Computed values

formula & space group & case & method & remark & bulk modulus B [GPa] & experimental value \\
\hline
grattarolaite (Fe3O3(PO4)) & - & - & r2SCAN & - & 155 & - \\
rhombohedral ZrTiGe & R3m, rhombohedral & - & PBEsol & - & 104 & - \\
monoclinic lanthanum niobate & - & under 4 GPa & PBEsol & - & 153 & LaNbO4 (C2/c): bulk modulus = 111 GPa (high-pressure study to 3.3 GPa) \\
hexagonal Gd2NbB6 & P6/mmm, hexagonal & - & PBE & - & 192 & - \\
tetragonal germanium dioxide (GeO2) & I4_1/amd, tetragonal & without spin polarization & r2SCAN+U & - & 200 & GeO2 (rutile type, P42/mnm): bulk modulus = 250 GPa \\
TaVMoC2 & R3m & - & r2SCAN & - & 280 & - \\
trigonal ZrSiC2 & P3m1, trigonal & - & MACE-MPA-0 (machine-learned potential) & - & 146 & - \\
aluminum nitride (AlN) & - & +2.4% uniaxial strain parallel to [1-100] & PBEsol & - & 191 & unstrained AlN (wurtzite, P63mc): bulk modulus = 202 GPa \\
trigonal SrBi2O6 & P-31m, trigonal & - & PBEsol & - & 80 & - \\
cubic PdAsS & P2_13, cubic & - & r2SCAN & - & 110 & - \\
cubic In4SbP3 & P-43m, cubic & - & PBEsol & - & 58 & - \\
δ′-niobium nitride & - & - & PBEsol & - & 343 & NbN (hexagonal epsilon-NbN, P63/mmc): bulk modulus = 373.3 GPa (ceramic, 300 K, ultrasonic interferometry) \\
monoclinic disodium cyanamide (Na2CN2) & C2/m, monoclinic & - & PBE & - & 40 & - \\
monoclinic Nb3AsP2 & Cm, monoclinic & - & PET-MAD-S 1.6 (machine-learned potential) & - & 166 & - \\
cadmium telluride (CdTe) & - & ε_biax = +1.2% in the (001) plane & PBEsol & - & 40 & unstrained CdTe (F-43m): bulk modulus = 42.4 GPa \\
tetragonal LiHf2TiN4 & I-4m2, tetragonal & - & r2SCAN & - & 239 & - \\
trigonal GaAl2SbP2 & P3m1, trigonal & - & PET-OMat-S+D3(BJ) (machine-learned potential) & - & 68 & - \\
HfTiC & R3m & - & PET-OMAD-S (machine-learned potential) & - & 128 & - \\
zinc-blende GaP & F-43m & - & PBEsol & - & 85 & bulk modulus = 88.7 GPa \\
molybdenum borosilicide (T2) & - & - & PBE & - & 270 & bulk modulus = 277 GPa (single crystal, isotropic average of single-crystal elastic constants) \\
tetragonal TiAgAl & I4mm, tetragonal & - & EAM (force field) & doubtful: it relaxed to a cell whose proportions differ from the given one's by over 8% & 85 & - \\
rock-salt barium selenide & Fm-3m, cubic & - & PBE & - & 36 & bulk modulus = 41.5 GPa \\
hexagonal TiCuGa & P6_3/mmc, hexagonal & - & r2SCAN & - & 136 & - \\
tetragonal TiAgAl2 & P4/mmm, tetragonal & - & PET-MAD-S 1.6 (machine-learned potential) & - & 90 & - \\
tetragonal YFe2Si2 & I4/mmm, tetragonal & - & r2SCAN & - & 130 & - \\
orthorhombic RuOsAl4 & Cmmm, orthorhombic & - & PBEsol & - & 191 & - \\
orthorhombic vanadium monoxide (VO) & Pmmn, orthorhombic & - & r2SCAN+U & - & 180 & - \\
cubic Rb2NbBr6Cl & Fd-3m, cubic & - & r2SCAN & - & 10 & - \\
zinc-blende CdS & F-43m & at 8 GPa & PBEsol & - & 97 & CdS (P63mc) at ambient pressure: bulk modulus = 62 GPa \\
monoclinic GaAl2B5N8 & Pm, monoclinic & - & PBEsol & - & 276 & - \\
orthorhombic ReB & Cmcm, orthorhombic & - & PBE & - & 334 & - \\
tetragonal Mg2HgSeTe2 & I-4m2, tetragonal & - & PET-OMAD-S (machine-learned potential) & - & 39 & - \\